DFT-r2SCAN gives La2Ir4Sn3Ge (space group P-4m2) a reflectance (450 nm) of 45 %, a reflectance (550 nm) of 45 %, a reflectance (633 nm) of 52 % and a reflectance (650 nm) of 53 %. PBEsol+DMFT gives intermetallic RuPd8 (space group I4/mmm, no. 139) a largest lasting moment of a d shell in the paramagnet of 1.486 μB and a largest instantaneous moment of a d shell of 2.054 μB. DFT-r2SCAN predicts that the (100) face of ordered BaS0.2Se0.8 (space group Immm, no. 71) (6.9 Å film) has a surface ionization energy of 3.65 eV. r²SCAN+rVV10 predicts that BS (boron monosulfide) (space group P-3m1, no. 164) has an exfoliation energy of 16.7 meV/Å², an exfoliation energy of 34 meV/atom, an exfoliation energy from a better stacking of 18.2 meV/Å² and a layer ionisation energy of 6.13 eV. DFT-PBEsol predicts that the (11-20) face of Hf6AlN (hafnium aluminum nitride) (space group R-3, no. 148) (8.3 Å film) has a surface energy of 2.14 J/m2. r²SCAN+rVV10 predicts that AuTe2Br (space group Cm, no. 8) has an interband ε2 (0.5 eV) of 0.54, an interband ε2 (0.75 eV) of 5.2, an interband ε2 (1 eV) of 10, an interband ε2 (1.25 eV) of 13, an interband ε2 (1.5 eV) of 19 and an interband ε2 (2 eV) of 18. DFT-r2SCAN gives the (110) face of intermetallic LaAuZn3 (space group Cmcm, no. 63) (terminated by Zn over 2 Zn) a surface energy of 1.01 J/m2. DFT-r2SCAN gives Ca2RuP4 (calcium ruthenium phosphide) (space group P2_1/c, no. 14) an electron density of states mass of 0.74 m_e, an effective density of conduction states at 300 K of 1.6e+19 per cm³, a distance to the next conduction band of 0.87 eV, a hole mass of 0.73 m_e, a hole density of states mass of 0.99 m_e and an effective density of valence states at 300 K of 2.5e+19 per cm³. DFT-HSE06 predicts that ZnCr2F12 (zinc chromium fluoride) (space group P-1, no. 2) has a sizes of the largest moments within atomic spheres (Cr) of 0.83 μB. DFT-r2SCAN predicts that Y2Pd6Si (yttrium palladium silicide) (space group R-3m, no. 166) has a field gradient Vzz (Si) of -3.19 ×10²¹ V/m² and a field gradient's asymmetry (Si) of 0.00. DFT-r2SCAN gives ordered ScGa0.75Al0.25 (space group Pmm2, no. 25) a formation energy of -0.61 eV/atom. DFT-r2SCAN predicts that tin-119 Mössbauer spectra of intermetallic RuRhSn4 (space group I4/mcm, no. 140) has an isomer shift against CaSnO3 or SnO2 (Sn) of 1.93 mm/s, a quadrupole splitting (Sn) of 0.85 mm/s, a field gradient Vzz (Sn) of -9.60 ×10²¹ V/m² and a field gradient's asymmetry (Sn) of 0.65. DFT-r2SCAN gives Na2Cr2SnS6 (sodium chromium tin sulfide) (space group C2/m, no. 12) an energy above hull of 0.0 meV/atom, a cohesive energy of 3.82 eV/atom, a density of 3.42 g/cm³ and a formation energy with spin-orbit coupling of -1.076 eV/atom. r²SCAN+rVV10 predicts that ordered Sn0.25Ge0.5Si0.25 (space group I-42d, no. 122) has a volume of 24.4 Å³/atom. DFT-r2SCAN gives Ca2Pd4Ge3 (calcium palladium germanide) (space group Cmce, no. 64) a mean Bader basin volume (Ca) of 13.2 Å³, a mean Bader basin volume (Pd) of 20.4 Å³ and a mean Bader basin volume (Ge) of 17.9 Å³. r²SCAN shifted to the HSE06 gap predicts that BaAmO3 (space group Imma) has a refractive index at 589 nm (along a) of 2.87, a refractive index at 589 nm (along b) of 2.43 and a refractive index at 589 nm (along c) of 2.91. DFT-r2SCAN gives LaGaSnGe (lanthanum gallium tin germanide) (space group Pmmm, no. 47) an elastic constant (C44) of 44.2 GPa, an elastic constant (C55) of 42.5 GPa and an elastic constant (C66) of 43.3 GPa. DFT-PBEsol gives SrTa2O6 (strontium metatantalate) (space group C2/m, no. 12) a volume of 14.6 Å³/atom. In the lab, SrTa2O6 (Pnma) shows a volume of 13.12 Å³/atom (diffraction). DFT-r2SCAN gives intermetallic Nb6RhAu (space group Pm-3, no. 200) a volume of 17.4 Å³/atom. DFT-HSE06 gives the complex formed by interstitial O and an Al substitutional on La in A-lanthanum oxide a binding energy (positive if they attract) (Fermi level at mid-gap) of 0.54 eV, a binding energy (positive if they attract) (Fermi level at the conduction band's bottom) of 0.07 eV and a binding energy (positive if they attract) (between neutral defects) of -0.06 eV. DFT-PBEsol predicts that a Pt substitutional on Sn in intermetallic Ti3Sn (space group Pm-3m, no. 221) (25% Pt) has a density of states within about 0.4 eV of the Fermi level of 1.325 states/eV per atom. HSE06 with spin–orbit coupling predicts that holes in BiSeI (bismuth selenoiodide) (space group Pnma, no. 62) has a highest power factor over relaxation time (300 K) of 12 ×10¹⁰ W/(m K² s), a highest power factor over relaxation time (600 K) of 24 ×10¹⁰ W/(m K² s) and a highest power factor over relaxation time (900 K) of 35 ×10¹⁰ W/(m K² s). HISS predicts that Mg4Mn4Si3Ge (space group I4mm, no. 107) (+0.5% uniaxial strain along [110]) (remark: not the ground state; doubtful) has an energy relative to the unstrained cell of 0.124 meV/atom and a uniaxial stress, positive in tension of 0.531 GPa. r²SCAN+rVV10 predicts that Tl2SrNb2O7 (thallium strontium niobium oxide) (space group C2/m, no. 12) has a calculated least direct gap with spin-orbit coupling of 2.45 eV.